DFT results

At the DFT-r2SCAN level, CoAu<sub>4</sub>Zn<sub>5</sub> (No. 123) shows a resistivity times mean free path along worst axis of 22.3 ×10⁻¹⁶ Ω m².
At the DFT-r2SCAN level, α-quartz germanium dioxide (No. 152) shows an energy of formation of -1.76 eV per atom. In experiments on it, the formation enthalpy is -131.7 kcal/mol, or -1.904 eV/atom (quartz type).
According to r2SCAN+rVV10 with HSE06 band edges, a Se-site vacancy in ordered GaSe<sub>0.75</sub>S<sub>0.25</sub> (No. 186) (site at 0 0 0.36, multiplicity 2, Wyckoff letter a) has a unpaired electrons (charge 0) of 0.00, a unpaired electrons (charge -1) of 1 and a unpaired electrons (charge -2) of 0.00.
At the DFT-r2SCAN level, Zn<sub>3</sub>MoO<sub>6</sub> (No. 50) shows a density of 5.32 g/cm³, an energy above competing phases of 114 meV/atom and a cohesive energy of 4.44 eV/atom.
At the DFT-r2SCAN level, TaNbFe<sub>2</sub>B<sub>2</sub> (No. 38) shows a nearest neighbours (B–B) of 1.81 Å, a nearest neighbours (Fe–B) of 2.36 Å, a nearest neighbours (Ta–B) of 2.37 Å and a nearest neighbours (Nb–B) of 2.38 Å.
At the DFT-r2SCAN level, Sc<sub>2</sub>WO<sub>6</sub> (No. 150) (300 K) shows a cubic forces at classical thermal displacements percent of harmonic of 15, a four phonon percent of heat carrying phonons scattering of 4 and a tunnelling percent of conductivity of 15.
According to DFT-PBEsol, Heusler Co2MnGa (Fm-3m) (+3% uniaxial strain along [111]) has a volume of 11.4 Å³ per atom.
According to DFT-r2SCAN, cesium 5-azidotetrazolate (CsCN<sub>7</sub>) (No. 19) has an electronic permittivity of 2.56, an ionic permittivity of 2.28, a refractive index of 1.60, a birefringence of 0.100, a reflectance below the gap of 0.053 and an electronic polarisability of 11.9 Å³ per formula unit.
According to DFT-r2SCAN, iron distannide (FeSn<sub>2</sub>) (No. 225) has a nearest neighbours (Fe–Sn) of 2.77 Å.
At the WC level, Mg<sub>2</sub>Cd<sub>2</sub>ZnSe<sub>5</sub> (No. 44) (same cell size and shape as Mg<sub>2</sub>Cd<sub>2</sub>ZnS<sub>5</sub>) shows a calculated smallest direct gap of 1.858 eV.
At the DFT-HSE06 level, Cs<sub>4</sub>Rb<sub>2</sub>BiAs (No. 187) shows a calculated band gap of 0.39 eV.
According to DFT-HSE06, ordered GaAs<sub>0.25</sub>P<sub>0.75</sub> (No. 8) has a calculated band gap of 1.95 eV. As measured, GaAs0.25P0.75 (alloy, F-43m) has a band gap of 2.12 eV (300 K, indirect, single-crystal epitaxial film, optical measurement).
According to r2SCAN+rVV10, CsLiCeSe<sub>3</sub> (No. 11) has an electron density of states mass of 26 m_e, an effective density of conduction states at 300 K of 3.3e+21 per cm³, a distance to the next conduction band of 0.00 eV, a hole mass of 5.1 m_e, a hole density of states mass of 5.7 m_e and an effective density of valence states at 300 K of 3.5e+20 per cm³.
At the DFT-r2SCAN level, Cu3VTeS3 (R3m) shows a bulk modulus of 45 GPa.
According to r2SCAN+rVV10, Ag<sub>3</sub>Sb<sub>4</sub>Te<sub>8</sub> (No. 12) has a resistivity times mean free path along worst axis of 34.2 ×10⁻¹⁶ Ω m².
According to DFT-r2SCAN, CaAg(SeO3)2 (C2/c) has an electron density of states mass of 12 m_e, an effective density of conduction states at 300 K of 1e+21 per cm³, a distance to the next conduction band of its spin of 0.00 eV, a hole density of states mass of 16 m_e, an effective density of valence states at 300 K of 1.6e+21 per cm³ and a distance to the next valence band of its spin of 0.00 eV.
According to DFT-PBEsol, Ba<sub>2</sub>PtCu (No. 38) has a Poisson's ratio (Hill average) of 0.299, a longitudinal speed of sound in a polycrystal of 2.632 km/s, a transverse speed of sound in a polycrystal of 1.410 km/s and an elastic Debye temperature of 152.5 K.
At the DFT-PBEsol level, HfTa<sub>4</sub>C<sub>3</sub>N (No. 8) (ε = +1% along [100], all other strain components zero) shows a reflectance at 589 nm of 58.58 %, a refractive index at 589 nm of 3.250, an extinction coefficient at 589 nm of 3.650, a refractive index at 193 nm of 2.234 and an extinction coefficient at 193 nm of 1.959.
At the r2SCAN+U level, InGeMoO6 (P42nm) shows an energy of formation of -1.91 eV per atom.
At the DFT-r2SCAN level, olivine-type NaSmGeO<sub>4</sub> (300 K) shows a lattice thermal conductivity within one 100 nm grain (a) of 2.1 W/(m K), a lattice thermal conductivity within one 100 nm grain (b) of 3.2 W/(m K) and a lattice thermal conductivity within one 100 nm grain (c) of 2.4 W/(m K).
At the DFT-PBEsol level, cubic tantalum carbide ((001) biaxial strain, ε = +0.8%) (remark: without LO-TO splitting) shows a top optical phonon of 567 cm⁻¹.
At the DFT (LDA) level, tin sesquisulfide (Sn<sub>2</sub>S<sub>3</sub>) (No. 12) shows a volume of 23.0 Å³ per atom. In the lab, Sn2S3 (Pnma) shows a volume of 23.28 Å³/atom (diffraction).
At the r2SCAN+rVV10 level, K<sub>2</sub>Na<sub>2</sub>Sn<sub>3</sub>S<sub>8</sub> (No. 15) shows a band centre from the valence band top (filled shells, S 3p) of -1.50 eV.
According to DFT-r2SCAN, Pd<sub>8</sub>Te (No. 139) has a ratio of the second-greatest to the greatest of the three principal plasma energies of 0.91, a share of sunlight that a flat surface absorbs of 29 %, a transmittance of daylight through a film 10 nm thick of 24 %, a plasmonic quality −ε1/ε2 at 633 nm of 0.77, a reflectance at 633 nm of 70 % and a contrast of the reflectance between polarisations at 633 nm of 1 points.